Calculated properties

## TaZrN in P4/nmm
PBEsol+DMFT at 600 K results
magnetic-ion character at the poorer band edge in DMFT, set to 0 if gapless or if a wide band determines the gap: 0.00 %

## BiSbO3 in Pna2_1
r2SCAN meta-GGA results
remark: with spin-orbit coupling
ΔE vs. competing phases: 43 meV atom⁻¹

## Mn13Ge2 in P-1
r2SCAN meta-GGA results
slope of ln(magnetic moment) vs. ln(volume): 0.64
hydrostatic bulk modulus: 79.7 GPa

## CaNiBN in P4/nmm
r2SCAN meta-GGA results
ΔE vs. competing phases: -59 meV atom⁻¹
N(E_F): 0.12 per eV per atom

## Zn4HfSc in Pmmm
r2SCAN meta-GGA results
volume-normalised absorption cross-section of a small spherical particle in water over 400–700 nm: 21 μm²/μm³
volume-normalised absorption cross-section of a small spherical particle in water over 700–1350 nm: 6.4 μm²/μm³

## LaTaO4 in C2/c
HSE06 hybrid DFT results
total (electronic + ionic) dielectric constant: 21.4
measured: LaTaO4 (monoclinic P21/c): static permittivity = 21.2 (ceramic, 300 K, infrared reflectivity fit)

## Pr2O2Te in I4/mmm, O on Te's site, in the growth that favours it most
r²SCAN with HSE06 band edges results
defect formation energy E^f for a mid-gap Fermi level: 1.97 eV

## PdDySb in P6_3mc
HSE06 hybrid DFT results
σ/τ (undoped, 300 K): 21 ×10¹⁸ per Ω m s
σ/τ (undoped, 600 K): 24 ×10¹⁸ per Ω m s
σ/τ (undoped, 900 K): 29 ×10¹⁸ per Ω m s